Calculated properties

bixbyite-type thulium sesquisulfide (Tm2S3)
functional: DFT-r2SCAN
isochoric molar heat capacity at 50 K: 33.0 J/(mol K)
isochoric molar heat capacity at 100 K: 71.0 J/(mol K)
isochoric molar heat capacity at 200 K: 105.0 J/(mol K)
isochoric molar heat capacity at 298 K: 115.0 J/(mol K)
isochoric molar heat capacity at 600 K: 122.0 J/(mol K)
isochoric molar heat capacity at 1000 K: 124.0 J/(mol K)

As1 Li2 Ni3 O8 in #148
functional: r2SCAN+U
isochoric molar heat capacity at 50 K: 14 J/(mol K)
isochoric molar heat capacity at 100 K: 60 J/(mol K)
isochoric molar heat capacity at 200 K: 172 J/(mol K)
isochoric molar heat capacity at 298 K: 244 J/(mol K)
isochoric molar heat capacity at 600 K: 316 J/(mol K)
isochoric molar heat capacity at 1000 K: 337 J/(mol K)

BaLaZnNbO6 in P1
functional: DFT-r2SCAN
isochoric molar heat capacity at 50 K: 44 J/(mol K)
isochoric molar heat capacity at 100 K: 103 J/(mol K)
isochoric molar heat capacity at 200 K: 173 J/(mol K)
isochoric molar heat capacity at 298 K: 206 J/(mol K)
isochoric molar heat capacity at 600 K: 236 J/(mol K)
isochoric molar heat capacity at 1000 K: 244 J/(mol K)

Ba1 Mn1 Se4 Si1 in #11
functional: r2SCAN+rVV10
isochoric molar heat capacity at 50 K: 74.2 J/(mol K)
isochoric molar heat capacity at 100 K: 120.4 J/(mol K)
isochoric molar heat capacity at 200 K: 152.6 J/(mol K)
isochoric molar heat capacity at 298 K: 163.1 J/(mol K)
isochoric molar heat capacity at 600 K: 171.5 J/(mol K)
isochoric molar heat capacity at 1000 K: 173.6 J/(mol K)

HgPdP2O7 in C2/c
functional: DFT-r2SCAN
isochoric molar heat capacity at 50 K: 47 J/(mol K)
isochoric molar heat capacity at 100 K: 87 J/(mol K)
isochoric molar heat capacity at 200 K: 144 J/(mol K)
isochoric molar heat capacity at 298 K: 183 J/(mol K)
isochoric molar heat capacity at 600 K: 238 J/(mol K)
isochoric molar heat capacity at 1000 K: 260 J/(mol K)

Bi2O2Te (bismuth oxytelluride) in #139
functional: DFT-r2SCAN
isochoric molar heat capacity at 50 K: 51.0 J/(mol K)
isochoric molar heat capacity at 100 K: 77.0 J/(mol K)
isochoric molar heat capacity at 200 K: 104.0 J/(mol K)
isochoric molar heat capacity at 298 K: 114.0 J/(mol K)
isochoric molar heat capacity at 600 K: 122.0 J/(mol K)
isochoric molar heat capacity at 1000 K: 123.5 J/(mol K)

N3 Sc1 Ti2 in #71
functional: DFT-r2SCAN
isochoric molar heat capacity at 50 K: 5.4 J/(mol K)
isochoric molar heat capacity at 100 K: 30.6 J/(mol K)
isochoric molar heat capacity at 200 K: 81.6 J/(mol K)
isochoric molar heat capacity at 298 K: 109.8 J/(mol K)
isochoric molar heat capacity at 600 K: 138.0 J/(mol K)
isochoric molar heat capacity at 1000 K: 145.2 J/(mol K)

Ga4 O9 Sr3 in #2
functional: DFT-r2SCAN
isochoric molar heat capacity at 50 K: 64 J/(mol K)
isochoric molar heat capacity at 100 K: 152 J/(mol K)
isochoric molar heat capacity at 200 K: 258 J/(mol K)
isochoric molar heat capacity at 298 K: 314 J/(mol K)
isochoric molar heat capacity at 600 K: 371 J/(mol K)
isochoric molar heat capacity at 1000 K: 389 J/(mol K)

Ga4 O9 V2 in #165
functional: r2SCAN+U
isochoric molar heat capacity at 50 K: 26 J/(mol K)
isochoric molar heat capacity at 100 K: 94 J/(mol K)
isochoric molar heat capacity at 200 K: 216 J/(mol K)
isochoric molar heat capacity at 298 K: 280 J/(mol K)
isochoric molar heat capacity at 600 K: 346 J/(mol K)
isochoric molar heat capacity at 1000 K: 363 J/(mol K)

YPS4 (yttrium thiophosphate) in #142
functional: DFT-r2SCAN
isochoric molar heat capacity at 50 K: 33.0 J/(mol K)
isochoric molar heat capacity at 100 K: 72.6 J/(mol K)
isochoric molar heat capacity at 200 K: 111.6 J/(mol K)
isochoric molar heat capacity at 298 K: 128.4 J/(mol K)
isochoric molar heat capacity at 600 K: 143.4 J/(mol K)
isochoric molar heat capacity at 1000 K: 147.0 J/(mol K)

Lu(CH3ON)2(HCO2)3 in #5
functional: DFT-r2SCAN
isochoric molar heat capacity at 50 K: 70 J/(mol K)
isochoric molar heat capacity at 100 K: 165 J/(mol K)
isochoric molar heat capacity at 200 K: 250 J/(mol K)
isochoric molar heat capacity at 298 K: 300 J/(mol K)
isochoric molar heat capacity at 600 K: 418 J/(mol K)
isochoric molar heat capacity at 1000 K: 503 J/(mol K)

S4 Sn1 Zn2 in #121
functional: DFT-r2SCAN
isochoric molar heat capacity at 50 K: 44.8 J/(mol K)
isochoric molar heat capacity at 100 K: 92.4 J/(mol K)
isochoric molar heat capacity at 200 K: 141.4 J/(mol K)
isochoric molar heat capacity at 298 K: 157.5 J/(mol K)
isochoric molar heat capacity at 600 K: 170.1 J/(mol K)
isochoric molar heat capacity at 1000 K: 172.9 J/(mol K)

InAsS in P21/m
functional: r2SCAN+rVV10
isochoric molar heat capacity at 50 K: 26.1 J/(mol K)
isochoric molar heat capacity at 100 K: 49.5 J/(mol K)
isochoric molar heat capacity at 200 K: 66.3 J/(mol K)
isochoric molar heat capacity at 298 K: 70.8 J/(mol K)
isochoric molar heat capacity at 600 K: 73.8 J/(mol K)
isochoric molar heat capacity at 1000 K: 74.4 J/(mol K)

scheelite-type potassium metaperiodate (KIO4)
functional: DFT-r2SCAN
isochoric molar heat capacity at 50 K: 36.0 J/(mol K)
isochoric molar heat capacity at 100 K: 70.2 J/(mol K)
isochoric molar heat capacity at 200 K: 101.4 J/(mol K)
isochoric molar heat capacity at 298 K: 117.0 J/(mol K)
isochoric molar heat capacity at 600 K: 138.0 J/(mol K)
isochoric molar heat capacity at 1000 K: 145.2 J/(mol K)

O14 P2 Pb3 W1 Zn3 in #150
functional: DFT-r2SCAN
isochoric molar heat capacity at 50 K: 126 J/(mol K)
isochoric molar heat capacity at 100 K: 230 J/(mol K)
isochoric molar heat capacity at 200 K: 352 J/(mol K)
isochoric molar heat capacity at 298 K: 426 J/(mol K)
isochoric molar heat capacity at 600 K: 520 J/(mol K)
isochoric molar heat capacity at 1000 K: 552 J/(mol K)

Se2 Te1 in #4
functional: r2SCAN+rVV10
isochoric molar heat capacity at 50 K: 36.9 J/(mol K)
isochoric molar heat capacity at 100 K: 58.2 J/(mol K)
isochoric molar heat capacity at 200 K: 69.6 J/(mol K)
isochoric molar heat capacity at 298 K: 72.3 J/(mol K)
isochoric molar heat capacity at 600 K: 74.1 J/(mol K)
isochoric molar heat capacity at 1000 K: 74.7 J/(mol K)

LiCoPO4 (lithium cobalt(II) phosphate) in #15
functional: r2SCAN+U
isochoric molar heat capacity at 50 K: 11.2 J/(mol K)
isochoric molar heat capacity at 100 K: 42.7 J/(mol K)
isochoric molar heat capacity at 200 K: 90.3 J/(mol K)
isochoric molar heat capacity at 298 K: 117.6 J/(mol K)
isochoric molar heat capacity at 600 K: 153.3 J/(mol K)
isochoric molar heat capacity at 1000 K: 165.9 J/(mol K)

ordered TiGe1.5Si0.5 in #51
functional: DFT-r2SCAN
isochoric molar heat capacity at 50 K: 11.7 J/(mol K)
isochoric molar heat capacity at 100 K: 37.2 J/(mol K)
isochoric molar heat capacity at 200 K: 60.9 J/(mol K)
isochoric molar heat capacity at 298 K: 68.1 J/(mol K)
isochoric molar heat capacity at 600 K: 73.2 J/(mol K)
isochoric molar heat capacity at 1000 K: 74.1 J/(mol K)

FeOCl (ferric oxychloride) in #59
functional: r2SCAN+U+rVV10
isochoric molar heat capacity at 50 K: 11.4 J/(mol K)
isochoric molar heat capacity at 100 K: 29.7 J/(mol K)
isochoric molar heat capacity at 200 K: 52.5 J/(mol K)
isochoric molar heat capacity at 298 K: 62.4 J/(mol K)
isochoric molar heat capacity at 600 K: 71.1 J/(mol K)
isochoric molar heat capacity at 1000 K: 73.5 J/(mol K)
lab value: heat capacity = 70.5 J/(mol K) (powder, 298.15 K, adiabatic calorimetry)

Gd1 Re4 Si2 in #58
functional: DFT-r2SCAN
isochoric molar heat capacity at 50 K: 41.3 J/(mol K)
isochoric molar heat capacity at 100 K: 95.9 J/(mol K)
isochoric molar heat capacity at 200 K: 141.4 J/(mol K)
isochoric molar heat capacity at 298 K: 157.5 J/(mol K)
isochoric molar heat capacity at 600 K: 170.1 J/(mol K)
isochoric molar heat capacity at 1000 K: 172.9 J/(mol K)

Cl7 Cs3 Mg2 in #139
functional: r2SCAN+rVV10
isochoric molar heat capacity at 50 K: 120 J/(mol K)
isochoric molar heat capacity at 100 K: 212 J/(mol K)
isochoric molar heat capacity at 200 K: 271 J/(mol K)
isochoric molar heat capacity at 298 K: 286 J/(mol K)
isochoric molar heat capacity at 600 K: 295 J/(mol K)
isochoric molar heat capacity at 1000 K: 298 J/(mol K)

Cr1 F6 In1 in #148
functional: r2SCAN+U
isochoric molar heat capacity at 50 K: 29.6 J/(mol K)
isochoric molar heat capacity at 100 K: 76.8 J/(mol K)
isochoric molar heat capacity at 200 K: 136.0 J/(mol K)
isochoric molar heat capacity at 298 K: 163.2 J/(mol K)
isochoric molar heat capacity at 600 K: 188.8 J/(mol K)
isochoric molar heat capacity at 1000 K: 195.2 J/(mol K)

CmHBr2 in P63/mmc
functional: r2SCAN+rVV10
isochoric heat capacity (50 K): 1.06 k_B per atom
isochoric heat capacity (100 K): 1.80 k_B per atom
isochoric heat capacity (200 K): 2.15 k_B per atom
isochoric heat capacity (298 K): 2.33 k_B per atom
isochoric heat capacity (600 K): 2.69 k_B per atom
isochoric heat capacity (1000 K): 2.87 k_B per atom

Eu2 Ga3 Ir1 in #194
functional: DFT-r2SCAN
isochoric molar heat capacity at 50 K: 66.6 J/(mol K)
isochoric molar heat capacity at 100 K: 116.4 J/(mol K)
isochoric molar heat capacity at 200 K: 139.8 J/(mol K)
isochoric molar heat capacity at 298 K: 145.2 J/(mol K)
isochoric molar heat capacity at 600 K: 148.2 J/(mol K)
isochoric molar heat capacity at 1000 K: 149.4 J/(mol K)

O2 Sn1 V1 in #12
functional: r2SCAN+U
isochoric molar heat capacity at 50 K: 16.8 J/(mol K)
isochoric molar heat capacity at 100 K: 37.2 J/(mol K)
isochoric molar heat capacity at 200 K: 68.0 J/(mol K)
isochoric molar heat capacity at 298 K: 82.4 J/(mol K)
isochoric molar heat capacity at 600 K: 94.8 J/(mol K)
isochoric molar heat capacity at 1000 K: 98.0 J/(mol K)

Ga1 Mg1 Sb1 in #62
functional: DFT-r2SCAN
isochoric molar heat capacity at 50 K: 36.6 J/(mol K)
isochoric molar heat capacity at 100 K: 57.9 J/(mol K)
isochoric molar heat capacity at 200 K: 69.6 J/(mol K)
isochoric molar heat capacity at 298 K: 72.3 J/(mol K)
isochoric molar heat capacity at 600 K: 74.1 J/(mol K)
isochoric molar heat capacity at 1000 K: 74.7 J/(mol K)

half-Heusler HfRhSb in F-43m
functional: DFT-r2SCAN
isochoric molar heat capacity at 50 K: 21.9 J/(mol K)
isochoric molar heat capacity at 100 K: 50.7 J/(mol K)
isochoric molar heat capacity at 200 K: 67.2 J/(mol K)
isochoric molar heat capacity at 298 K: 71.4 J/(mol K)
isochoric molar heat capacity at 600 K: 73.8 J/(mol K)
isochoric molar heat capacity at 1000 K: 74.4 J/(mol K)

PdInF6 in P-1
functional: DFT-r2SCAN
isochoric molar heat capacity at 50 K: 36.8 J/(mol K)
isochoric molar heat capacity at 100 K: 87.2 J/(mol K)
isochoric molar heat capacity at 200 K: 144.0 J/(mol K)
isochoric molar heat capacity at 298 K: 168.8 J/(mol K)
isochoric molar heat capacity at 600 K: 190.4 J/(mol K)
isochoric molar heat capacity at 1000 K: 196.0 J/(mol K)

Se1 Te1 W1 in #164
functional: r2SCAN+rVV10
isochoric molar heat capacity at 50 K: 21.0 J/(mol K)
isochoric molar heat capacity at 100 K: 47.4 J/(mol K)
isochoric molar heat capacity at 200 K: 65.7 J/(mol K)
isochoric molar heat capacity at 298 K: 70.5 J/(mol K)
isochoric molar heat capacity at 600 K: 73.8 J/(mol K)
isochoric molar heat capacity at 1000 K: 74.4 J/(mol K)

Ac2 O2 Se1 in #164
functional: DFT-r2SCAN
isochoric molar heat capacity at 50 K: 37.0 J/(mol K)
isochoric molar heat capacity at 100 K: 72.0 J/(mol K)
isochoric molar heat capacity at 200 K: 102.5 J/(mol K)
isochoric molar heat capacity at 298 K: 113.5 J/(mol K)
isochoric molar heat capacity at 600 K: 121.5 J/(mol K)
isochoric molar heat capacity at 1000 K: 123.5 J/(mol K)

Mn1 Se2 Zn1 in #156
functional: DFT-r2SCAN
isochoric molar heat capacity at 50 K: 34.4 J/(mol K)
isochoric molar heat capacity at 100 K: 66.8 J/(mol K)
isochoric molar heat capacity at 200 K: 89.2 J/(mol K)
isochoric molar heat capacity at 298 K: 94.8 J/(mol K)
isochoric molar heat capacity at 600 K: 98.4 J/(mol K)
isochoric molar heat capacity at 1000 K: 99.2 J/(mol K)

Bi4 La3 Pt3 in #220
functional: r2SCAN+rVV10
isochoric molar heat capacity at 50 K: 157 J/(mol K)
isochoric molar heat capacity at 100 K: 219 J/(mol K)
isochoric molar heat capacity at 200 K: 241 J/(mol K)
isochoric molar heat capacity at 298 K: 246 J/(mol K)
isochoric molar heat capacity at 600 K: 248 J/(mol K)
isochoric molar heat capacity at 1000 K: 249 J/(mol K)